Computed values

r²SCAN+U+rVV10 run on W6PCl17 [No. 5] finished: phonon cutoff frequency = 410 1/cm, highest long-wavelength LO phonon frequency ωLO = 410 1/cm, average phonon frequency = 196 1/cm, TD derived from the average phonon frequency = 377 K, width of the largest phonon bandgap = 42 1/cm, zero-point energy = 36.5 meV atom⁻¹
r²SCAN run on LaBiO3 [No. 148] finished: phonon cutoff frequency = 604 1/cm, highest long-wavelength LO phonon frequency ωLO = 604 1/cm, average phonon frequency = 244 1/cm, TD derived from the average phonon frequency = 467 K, width of the largest phonon bandgap = 0 1/cm, zero-point energy = 45.3 meV atom⁻¹
r²SCAN run on InPO4·2H2O [P21/c] finished: phonon cutoff frequency = 3464 1/cm, highest long-wavelength LO phonon frequency ωLO = 3464 1/cm, average phonon frequency = 865 1/cm, TD derived from the average phonon frequency = 1659 K, width of the largest phonon bandgap = 1463 1/cm, zero-point energy = 160.8 meV atom⁻¹
r²SCAN run on FeTi3S6 [No. 163] (remark: may be too low, without LO-TO splitting) finished: phonon cutoff frequency = 375 1/cm
r²SCAN run on La7Rh3 [P63mc] finished: phonon cutoff frequency = 136 1/cm, average phonon frequency = 75 1/cm, TD derived from the average phonon frequency = 144 K, width of the largest phonon bandgap = 0 1/cm, zero-point energy = 14.0 meV atom⁻¹, gravimetric heat capacity at constant volume (298 K) = 0.192 kJ/(kg K)
r²SCAN+rVV10 run on Ca6P3N [R-3] finished: phonon cutoff frequency = 428 1/cm, highest long-wavelength LO phonon frequency ωLO = 428 1/cm, average phonon frequency = 213 1/cm, TD derived from the average phonon frequency = 409 K, width of the largest phonon bandgap = 0 1/cm, zero-point energy = 39.6 meV atom⁻¹
r²SCAN run on Mg2Cr3VS8 [R-3m] finished: phonon cutoff frequency = 412 1/cm, highest long-wavelength LO phonon frequency ωLO = 403 1/cm, average phonon frequency = 251 1/cm, TD derived from the average phonon frequency = 482 K, width of the largest phonon bandgap = 13 1/cm, zero-point energy = 46.7 meV atom⁻¹
r²SCAN+rVV10 run on HfZrS6 [No. 6] finished: phonon cutoff frequency = 543 1/cm, highest long-wavelength LO phonon frequency ωLO = 537 1/cm, average phonon frequency = 235 1/cm, TD derived from the average phonon frequency = 452 K, width of the largest phonon bandgap = 164 1/cm, zero-point energy = 43.8 meV atom⁻¹
r²SCAN+rVV10 run on CaY2Te2Se2 [P2/m] finished: phonon cutoff frequency = 258 1/cm, highest long-wavelength LO phonon frequency ωLO = 258 1/cm, average phonon frequency = 130 1/cm, TD derived from the average phonon frequency = 249 K, width of the largest phonon bandgap = 0 1/cm, zero-point energy = 24.1 meV atom⁻¹
r²SCAN run on MoSI [No. 216] finished: phonon cutoff frequency = 454 1/cm, highest long-wavelength LO phonon frequency ωLO = 452 1/cm, average phonon frequency = 217 1/cm, TD derived from the average phonon frequency = 416 K, width of the largest phonon bandgap = 57 1/cm, zero-point energy = 40.3 meV atom⁻¹
r²SCAN+U run on Cu2CoCrO4 [P-3m1] finished: phonon cutoff frequency = 768 1/cm, average phonon frequency = 395 1/cm, TD derived from the average phonon frequency = 759 K, width of the largest phonon bandgap = 19 1/cm, zero-point energy = 73.5 meV atom⁻¹, gravimetric heat capacity at constant volume (298 K) = 0.478 kJ/(kg K)
r²SCAN run on Ca2RhHfO6 [No. 14] (remark: may be too low, without LO-TO splitting) finished: phonon cutoff frequency = 775 1/cm
r²SCAN run on TiFeRhAl [No. 216] finished: phonon cutoff frequency = 424 1/cm, highest long-wavelength LO phonon frequency ωLO = 359 1/cm, average phonon frequency = 255 1/cm, TD derived from the average phonon frequency = 489 K, width of the largest phonon bandgap = 17 1/cm, zero-point energy = 47.4 meV atom⁻¹
r²SCAN run on CdAu2F8 [No. 124] finished: phonon cutoff frequency = 642 1/cm, average phonon frequency = 268 1/cm, TD derived from the average phonon frequency = 513 K, width of the largest phonon bandgap = 229 1/cm, zero-point energy = 49.8 meV atom⁻¹, gravimetric heat capacity at constant volume (298 K) = 0.350 kJ/(kg K)
r²SCAN+rVV10 run on tetragonal bismuth oxybromide [No. 129] finished: phonon cutoff frequency = 526 1/cm, highest long-wavelength LO phonon frequency ωLO = 526 1/cm, average phonon frequency = 191 1/cm, TD derived from the average phonon frequency = 367 K, width of the largest phonon bandgap = 82 1/cm, zero-point energy = 35.6 meV atom⁻¹; vs measured: Debye temperature = 168 K (single crystal, calorimetric, relaxation calorimetry)
r²SCAN+U run on potassium cobalt formate [No. 15] finished: phonon cutoff frequency = 2961 1/cm, average phonon frequency = 764 1/cm, TD derived from the average phonon frequency = 1465 K, width of the largest phonon bandgap = 1245 1/cm, zero-point energy = 142.0 meV atom⁻¹, gravimetric heat capacity at constant volume (298 K) = 0.861 kJ/(kg K)
r²SCAN run on Sc4GeSe3 [No. 139] finished: phonon cutoff frequency = 259 1/cm, average phonon frequency = 172 1/cm, TD derived from the average phonon frequency = 331 K, width of the largest phonon bandgap = 0 1/cm, zero-point energy = 32.0 meV atom⁻¹, gravimetric heat capacity at constant volume (298 K) = 0.383 kJ/(kg K)
r²SCAN run on Ca3MgS4 [No. 123] finished: phonon cutoff frequency = 389 1/cm, highest long-wavelength LO phonon frequency ωLO = 389 1/cm, average phonon frequency = 200 1/cm, TD derived from the average phonon frequency = 384 K, width of the largest phonon bandgap = 0 1/cm, zero-point energy = 37.2 meV atom⁻¹
r²SCAN run on Cd2OSe [No. 62] (remark: may be too low, without LO-TO splitting) finished: phonon cutoff frequency = 494 1/cm
r²SCAN run on Y2Cu(SO4)2(TeO3)2 [No. 2] finished: phonon cutoff frequency = 1247 1/cm, highest long-wavelength LO phonon frequency ωLO = 1247 1/cm, average phonon frequency = 427 1/cm, TD derived from the average phonon frequency = 819 K, width of the largest phonon bandgap = 218 1/cm, zero-point energy = 79.4 meV atom⁻¹
r²SCAN run on FeSi64 [No. 215] (remark: may be too low, without LO-TO splitting) finished: phonon cutoff frequency = 515 1/cm
r²SCAN run on Mg4SnGe [No. 166] (remark: may be too low, without LO-TO splitting) finished: phonon cutoff frequency = 317 1/cm
r²SCAN+rVV10 run on YbIn2Se4 [No. 66] (remark: may be too low, without LO-TO splitting) finished: phonon cutoff frequency = 252 1/cm
r²SCAN run on Y2CrO6 [No. 15] finished: phonon cutoff frequency = 1011 1/cm, highest long-wavelength LO phonon frequency ωLO = 1011 1/cm, average phonon frequency = 372 1/cm, TD derived from the average phonon frequency = 713 K, width of the largest phonon bandgap = 305 1/cm, zero-point energy = 69.1 meV atom⁻¹